Computed values

Task: estimate the optB86b-vdW result for Li2 Mo1 O4 (space group R3̄).
Answer: mean atomic volume 13.6 Å³ per atom
Experiment gives it a volume of 13.49 Å³/atom (150 K, diffraction).

Task: estimate the DFT-LDA result for Pb4 S2 Se1 Te1 (space group C2/m).
Answer: mean atomic volume 26.9 Å³ per atom

Task: estimate the r2SCAN meta-GGA result for In4 S4 Sn1 (space group Pa3̄).
Answer: mean atomic volume 27.4 Å³ per atom

Task: estimate the r2SCAN meta-GGA result for Ba2 Hf2 O12 Si3 (space group P2₁3).
Answer: mean atomic volume 14.3 Å³ per atom

Task: estimate the MACE-MPA-0 (machine-learned potential) result for SmSF (space group P4/nmm) (at 4 GPa).
Answer: mean atomic volume 17.0 Å³ per atom
Experiment gives SmSF (P4/nmm) at ambient pressure a volume of 17.29 Å³/atom (diffraction).

Q: What does r2SCAN+rVV10 give for Ta1 Te1 (space group Pnma) (no spin)?
A: The mean atomic volume is 21.7 Å³ per atom.

Task: estimate the HSE06 hybrid DFT result for B1 Na1 O2 (space group R3̄c).
Answer: mean atomic volume 11.0 Å³ per atom
Experimentally, it has a volume of 11.08 Å³/atom (diffraction).

Task: estimate the r2SCAN meta-GGA result for Ca4 Ir1 Mg1 (space group F4̄3m).
Answer: mean atomic volume 30.1 Å³ per atom

Task: estimate the r2SCAN meta-GGA result for As1 Cd1 In1 S1 (space group Pmn2₁).
Answer: mean atomic volume 26.9 Å³ per atom

Q: What does HSE06 hybrid DFT give for IrRuGe (space group P-62m)?
A: The mean atomic volume is 14.4 Å³ per atom.

Q: What does PET-OMat-S (machine-learned potential) give for Sc2Rh4ZnPb (space group R-3m)?
A: The mean atomic volume is 16.4 Å³ per atom.

Q: What does r2SCAN meta-GGA give for Na3Pb2TcO6 (space group C2/m)?
A: The mean atomic volume is 14.1 Å³ per atom.

Q: What does DFT (PBEsol) give for Cu2 In1 Ta1 (space group Fm3̄m) (+3% biaxial strain in the (110) plane)?
A: The mean atomic volume is 15.5 Å³ per atom.

Q: What does r2SCAN meta-GGA give for Cs1 O3 V1 (space group Pbcm)?
A: The mean atomic volume is 19.4 Å³ per atom.
Experimentally, it has a volume of 19.11 Å³/atom (diffraction).

Task: estimate the DFT-LDA result for CrB-type YGe (space group Cmcm).
Answer: mean atomic volume 21.6 Å³ per atom

Q: What does r2SCAN meta-GGA give for O5 V2 (space group Fdd2)?
A: The mean atomic volume is 20.0 Å³ per atom.
Experimentally, O5 V2 (Pmmn) has a volume of 12.65 Å³/atom (diffraction).

Q: What does r2SCAN meta-GGA give for Al5 As1 N2 P2 (space group I4̄m2)?
A: The mean atomic volume is 16.1 Å³ per atom.

Task: estimate the HSE06 hybrid DFT result for Au2 Hg1 Si1 Te4 (space group I4̄2m).
Answer: mean atomic volume 30.8 Å³ per atom

Task: estimate the r2SCAN meta-GGA result for Al1 Ta1 Ti1 (space group P6₃/mmc).
Answer: mean atomic volume 16.6 Å³ per atom

Task: estimate the DFT (PBEsol) result for Na2TeO4 (space group I4/mmm).
Answer: mean atomic volume 13.3 Å³ per atom
In the lab, Na2TeO4 (Pbcn) shows a volume of 13.22 Å³/atom (diffraction).

Task: estimate the rVV10 result for C2H6Zn (space group P21/c) (at 3 GPa).
Answer: mean atomic volume 8.0 Å³ per atom
As measured, C2H6Zn (P21/c) at ambient pressure has a volume of 10.61 Å³/atom (150 K, diffraction).

Q: What does r2SCAN meta-GGA give for a random alloy of LaCu0.25Pt0.75Ge2 (space group Cmcm)?
A: The mean atomic volume is 20.9 Å³ per atom.

Task: estimate the r2SCAN meta-GGA result for GdMg (space group P4/mmm).
Answer: mean atomic volume 28.3 Å³ per atom
In experiments on GdMg (Pm-3m), the volume is 27.96 Å³/atom (diffraction).

Q: What does r2SCAN+rVV10 give for Ag1 Br4 I2 (space group P1)?
A: The mean atomic volume is 32.2 Å³ per atom.

Q: What does r2SCAN meta-GGA give for In4GaSn2 (space group R-3m)?
A: The mean atomic volume is 27.3 Å³ per atom.

Task: estimate the r2SCAN meta-GGA result for La3 Pt5 Zn6 (space group Pmmn).
Answer: mean atomic volume 19.1 Å³ per atom

Task: estimate the DFT (PBEsol) result for Lu1 Pr1 Se3 (space group Cmcm).
Answer: mean atomic volume 25.4 Å³ per atom
Experimentally, it has a volume of 25.67 Å³/atom (193 K, diffraction).

Q: What does MACE-MPA-0 (machine-learned potential) give for cadmium dolomite (MgCdC₂O₆)?
A: The mean atomic volume is 10.7 Å³ per atom.
Experimentally, MgCdC2O6 (R-3) has a volume of 10.30 Å³/atom (diffraction).

Q: What does r2SCAN meta-GGA give for Al1 Mn2 V6 (space group C2/m)?
A: The mean atomic volume is 13.3 Å³ per atom.

Task: estimate the LDA+U result for Al1 O4 V1 (space group F4̄3m) (at 6 GPa).
Answer: mean atomic volume 19.9 Å³ per atom

Q: What does HSE06+D3 give for Mo2 S1 Se2 Te1 (space group Pm) (+2% biaxial strain in the (001) plane)?
A: The mean atomic volume is 21.3 Å³ per atom.

Q: What does PET-OMAD-S (machine-learned potential) give for Au4 Ga4 La1 Sc2 Y1 (space group C2/m)?
A: The mean atomic volume is 19.8 Å³ per atom.